Sr2PdAuN (P4/mmm)
functional: DFT-LDA
near-Fermi-level density of states (DOS, window half-width ≈ 0.2 eV): 0.265 states/eV per atom

Be2P4PbSn (No. 82)
functional: r2SCANh
magnetic moment: 0.00 μB per atom

WRuNi2 (P4/mmm)
functional: HSE06 hybrid DFT
remark: without LO-TO splitting
highest-frequency Γ mode without LO–TO splitting: 260 cm⁻¹

BFeNi2 (No. 62), +1.5% biaxial (001) strain at constant perpendicular cell length
functional: SevenNet-0 (machine-learned potential)
energy relative to the unstrained structure: 5.120 meV atom⁻¹
direction-averaged in-plane stress σ_ip (positive for tension): 5.498 GPa

LiBaZr2F11 (I4/m)
functional: r2SCAN meta-GGA
ε_inf: 2.51
ionic part of the relative permittivity: 7.86
index of refraction: 1.59
n_max − n_min: 0.020
below-bandgap Fresnel reflectance: 0.051
electronic part of the polarisability (α_el): 15.1 Å³ per formula unit

CsCl-type AgLa (No. 221)
functional: optB88-vdW
orientation-averaged shear modulus G: 15.6 GPa
Young's modulus (isotropic average): 42.7 GPa
orientation-averaged Poisson's ratio: 0.371
elastic constant C11: 67.1 GPa
elastic constant C12: 49.1 GPa
elastic constant C13: 49.1 GPa
experiment: C11 60.3 GPa (270 K, elastic constant measurement), C12 43.2 GPa (270 K, elastic constant measurement)

4H-silicon carbide (No. 186), F_C-Va_C complex
functional: HSE06 hybrid DFT
magnetic moment (q = +3): 0 μ_B
magnetic moment (q = +2): 1 μ_B
magnetic moment (q = +1): 0 μ_B
magnetic moment (q = 0): 1 μ_B
magnetic moment (q = -1): 0 μ_B

Co2GaSe4 (No. 227)
functional: r2SCAN meta-GGA
remark: metallic, and in good metals electrons carry most of the heat
bulk-to-shear modulus ratio: 2.29
longitudinal elastic wave velocity (v_l): 4.74 km s⁻¹
transverse acoustic velocity: 2.49 km s⁻¹
mean sound velocity v_m: 2.78 km s⁻¹
Debye temperature θ_D: 311 K
minimum phonon thermal conductivity: 0.76 W/m·K

Hg2OCl (C2/c), electrons
functional: r2SCAN + spin-orbit coupling
Seebeck coefficient at 600 K and a carrier concentration of 1e+18 cm⁻³: -687 μV/K
Seebeck coefficient at 600 K and a carrier concentration of 1e+19 cm⁻³: -489 μV/K
Seebeck coefficient at 600 K and a carrier concentration of 1e+20 cm⁻³: -292 μV/K
Seebeck coefficient at 600 K and a carrier concentration of 1e+21 cm⁻³: -104 μV/K

PdRhV2 (No. 123)
functional: r2SCAN meta-GGA
reflection dip wavelength λ_dip: 510 nm
reflectance at the local minimum of the reflection spectrum: 59 %

c-silicon, S_Si-Sn_Si complex
functional: HSE06 hybrid DFT
binding energy E_b (energy released on pairing) for S_Si^2+ + Sn_Si^0 -> (S_Si-Sn_Si)^2+: 0.45 eV
binding energy E_b (energy released on pairing) for S_Si^+ + Sn_Si^0 -> (S_Si-Sn_Si)^+: 0.37 eV
binding energy E_b (energy released on pairing) for S_Si^0 + Sn_Si^0 -> (S_Si-Sn_Si)^0: 0.32 eV

K2B12F12·4H2O (No. 2)
functional: r2SCAN shifted to the HSE06 gap
static index of refraction (electronic only): 1.54
ε_inf: 2.36
n at 589 nm: 1.55
double refraction at long wavelengths: 0.008
Δn at 589 nm: 0.007
V_d: 56